B2 PdAl [Pm$\bar{3}$m] by r2SCAN => average volume per atom 14.2 Å³/atom
LiRh6SiB3 [P-6m2] by r2SCAN => average volume per atom 11.3 Å³/atom
C [Fd$\bar{3}$m], (001) plane strained biaxially by +0.8% by LCBOP (force field) => average volume per atom 5.7 Å³/atom; vs observed: unstrained C (Fd-3m): volume 5.67 Å³/atom (diffraction)
γ-TiAl [P4/mmm] by r2SCAN => average volume per atom 16.1 Å³/atom
KNa3O2 [Pn-3m] by SCAN => average volume per atom 16.3 Å³/atom
CaGa [Cmcm] by PBEsol => average volume per atom 24.8 Å³/atom
Hf$_3$Mo$_3$GeAs$_2$ [P$\bar{6}$2m] by r2SCAN => average volume per atom 16.9 Å³/atom
TcRuAl$_2$ [P4/mmm] by PBEsol => average volume per atom 13.6 Å³/atom
HfTiSn [P6$_3$/mmc] by r2SCAN => average volume per atom 20.1 Å³/atom
zircon-type LuPO4 [I41/amd] by AM05 => average volume per atom 11.5 Å³/atom; vs observed: volume 11.44 Å³/atom (298 K, diffraction)
SnTa$_2$O$_5$Cl$_2$ [I4/mmm] by r²SCAN+rVV10 => average volume per atom 17.2 Å³/atom
Fe$_7$Co$_4$Ni$_3$ [P4mm] by PBEsol => average volume per atom 11.0 Å³/atom